{"compound": "InGaN2", "space_group": "P-4m2", "method": "PBEsol", "Voigt–Reuss–Hill shear modulus [GPa]": 73.08, "Young's modulus (Voigt–Reuss–Hill average) [GPa]": 190.0, "elastic stiffness coefficient c11 [GPa]": 279.5, "elastic stiffness coefficient c12 [GPa]": 61.99, "elastic stiffness coefficient c13 [GPa]": 130.2}
{"compound": "orthorhombic GeLiO4Rh", "space_group": "Imma, #74", "system": "element: Li", "method": "r2SCAN", "hull distance of the fully Li-depleted structure [meV atom⁻¹]": 213}
{"compound": "AgLi", "space_group": "I41/amd", "system": "on the lattice of AgAl", "method": "LDA", "remark": "without LO-TO splitting", "ω_max(Γ) [cm-1]": 375}
{"compound": "pyrite-type As2Ni", "space_group": "Pa-3, #205", "measured": "volume 16.01 Å³/atom (diffraction)", "method": "PBEsol", "mean atomic volume [A^3/atom]": 15.6}
{"compound": "tetragonal Al2AsGaN2", "space_group": "I-4m2, #119", "method": "PBEsol", "lowest optical phonon frequency at Γ (imaginary shown as negative) [cm-1]": 116.6}
{"compound": "cubic Sr-Y-Ni compound SrYNi4", "space_group": "F-43m, #216", "method": "r2SCAN", "ρ [g/cm³]": 7.23, "E_hull (compound itself excluded from the hull) [meV atom⁻¹]": 169, "energy of cohesion [eV/atom]": 4.18, "Fermi-level density of states [per eV per atom]": 1.01}
{"compound": "trigonal thallium oxide (Tl3O2)", "space_group": "P-3m1, #164", "system": "wavelength: 633, thickness: 10", "method": "r²SCAN, for the best-conducting or the mean polarisation", "lowest plasmon energy (best-conducting or mean polarization) [eV]": 12.00, "photon energy at which the interband ε_2 reaches 1 for the best-conducting or the mean polarization [eV]": 0.53}
{"compound": "YSnP2", "space_group": "R-3m", "method": "r²SCAN with the coupling to phonons", "r2SCAN Sommerfeld coefficient [mJ/(mol K²)]": 7.30}
{"compound": "tetragonal GeO4Sn", "space_group": "I41md, #109", "system": "+3% biaxial strain in (001), no Poisson relaxation", "method": "PBEsol", "m_e* [m_0]": 0.17}
{"compound": "LaAuAl4Ge2", "space_group": "R-3m", "method": "r2SCAN", "magnetic moment [μB/atom]": 0.00}
{"compound": "cubic Ar2F6KRu", "space_group": "Fm-3m, #225", "method": "r2SCAN", "theoretical smallest valence-to-conduction band separation at the same k-point [eV]": 2.24}
{"compound": "hafnium zirconium oxide (HfZrO4)", "space_group": "Pc, #7", "method": "PBE", "a-axis lattice constant [Å]": 5.076, "lattice constant b [Å]": 5.294, "unit-cell parameter c [Å]": 5.105, "ρ [g/cm³]": 8.080, "mean NN distance [Å]": 2.071, "lattice parameter β (conventional cell) [°]": 90.40}
{"compound": "monoclinic lithium manganese oxide (LiMn4O8)", "space_group": "Cm, #8", "method": "r²SCAN+U", "ρ [g/cm³]": 4.18}
{"compound": "Cs2TiCl6", "space_group": "Fm-3m", "measured": "density 3.28 g/cm³ (298 K)", "method": "r²SCAN+rVV10", "ρ [g/cm³]": 3.34, "E_hull (compound itself excluded from the hull) [meV atom⁻¹]": -73, "energy of cohesion [eV/atom]": 3.83}
{"compound": "rhombohedral zirconium bromide (ZrBr2)", "space_group": "R3m, #160", "method": "HSE06", "theoretical smallest valence-to-conduction band separation at the same k-point [eV]": 1.91}
{"compound": "Mg3Co5Ni4B6", "space_group": "P2", "method": "r2SCAN", "enthalpy of formation [eV/atom]": -0.29}